AlCo2Sc2 in Immm was studied in PBEsol+DMFT, where its coefficient of the T-linear term in the electronic heat capacity equals 11.220 mJ/(mol K²). NiIrYP2 in I-4m2 was studied in PBEsol+DMFT, where its coefficient of the T-linear term in the electronic heat capacity equals 9.180 mJ/(mol K²). PdCo3Fe4B4 in Amm2 (shear strain of +5.4% between the [100] and [010] directions) was studied in PBEsol+DMFT, where its coefficient of the T-linear term in the electronic heat capacity equals 123.7 mJ/(mol K²). Within PBEsol+DMFT, AuIr2Cr3Zr6 in Cmmm is found to have a coefficient of the T-linear term in the electronic heat capacity of 49.38 mJ/(mol K²). Within PBEsol+DMFT, 2H-VS2 is found to have a coefficient of the T-linear term in the electronic heat capacity of 12.003 mJ/(mol K²). Within PBEsol+DMFT, NiScSi in P-62m is found to have a coefficient of the T-linear term in the electronic heat capacity of 2.673 mJ/(mol K²). Within PBEsol+DMFT, LaSc2Ni in P4/mmm is found to have a coefficient of the T-linear term in the electronic heat capacity of 11.852 mJ/(mol K²). BaYNi2Si2 in P4mm was studied in PBEsol+DMFT, where its coefficient of the T-linear term in the electronic heat capacity equals 8.298 mJ/(mol K²). CsCl-type CoSi ((001) plane strained biaxially by -2.25%, remaining dimensions unchanged) was studied in PBEsol+DMFT, where its coefficient of the T-linear term in the electronic heat capacity equals 6.226 mJ/(mol K²). Measurements on unstrained CoSi (P213) find a Sommerfeld coefficient of 1.3 mJ/(mol K²). Within PBEsol+DMFT, TiWTa2 in P4/mmm is found to have a coefficient of the T-linear term in the electronic heat capacity of 16.040 mJ/(mol K²). Within PBEsol+DMFT, osbornite (TiN) (under biaxial strain of -2% in the (111) plane) is found to have a coefficient of the T-linear term in the electronic heat capacity of 2.232 mJ/(mol K²). When unstrained TiN (Fm-3m) is measured, the Sommerfeld coefficient is 2.5 mJ/(mol K²) (low-temperature specific heat). Within PBEsol+DMFT, the (001) surface plane of MoTi4C4 in I4/m (6.5 Å thick film) is found to have a coefficient of the T-linear term in the electronic heat capacity of 10.134 mJ/(mol K²). Fe2VTaP2 in Pmn21 was studied in PBEsol+DMFT, where its coefficient of the T-linear term in the electronic heat capacity equals 6.726 mJ/(mol K²). Within PBEsol+DMFT, Co5Ir3 in I-4m2 is found to have a coefficient of the T-linear term in the electronic heat capacity of 68.976 mJ/(mol K²). RhNi2Mg3 in P4/mmm was studied in PBEsol+DMFT, where its coefficient of the T-linear term in the electronic heat capacity equals 6.552 mJ/(mol K²). Within PBEsol+DMFT, MoSe3 in P6322 is found to have a coefficient of the T-linear term in the electronic heat capacity of 5.304 mJ/(mol K²). RhCaAs in P213 was studied in PBEsol+DMFT, where its coefficient of the T-linear term in the electronic heat capacity equals 1.722 mJ/(mol K²). CuPd5Ti2 in I4/mmm was studied in PBEsol+DMFT, where its coefficient of the T-linear term in the electronic heat capacity equals 36.896 mJ/(mol K²). Rh2BaGeP in Fmm2 was studied in PBEsol+DMFT, where its coefficient of the T-linear term in the electronic heat capacity equals 5.265 mJ/(mol K²). Ni3Sn in I4/mmm was studied in PBEsol+DMFT, where its coefficient of the T-linear term in the electronic heat capacity equals 11.044 mJ/(mol K²). In the lab, Ni3Sn (P63/mmc) shows a Sommerfeld coefficient of 9 mJ/(mol K²) (from the heat capacity, on a polycrystal). InTi3 in I4/mmm was studied in PBEsol+DMFT, where its coefficient of the T-linear term in the electronic heat capacity equals 10.120 mJ/(mol K²). Ti3W3Ge2Si in P-62m was studied in PBEsol+DMFT, where its coefficient of the T-linear term in the electronic heat capacity equals 19.098 mJ/(mol K²). Within PBEsol+DMFT, infinite-layer NiLaO2 (under uniaxial strain of +2.4% in the [001] direction, other dimensions fixed) is found to have a coefficient of the T-linear term in the electronic heat capacity of 28.608 mJ/(mol K²). Within PBEsol+DMFT, MoPd6Au2 in C2/m is found to have a coefficient of the T-linear term in the electronic heat capacity of 21.636 mJ/(mol K²).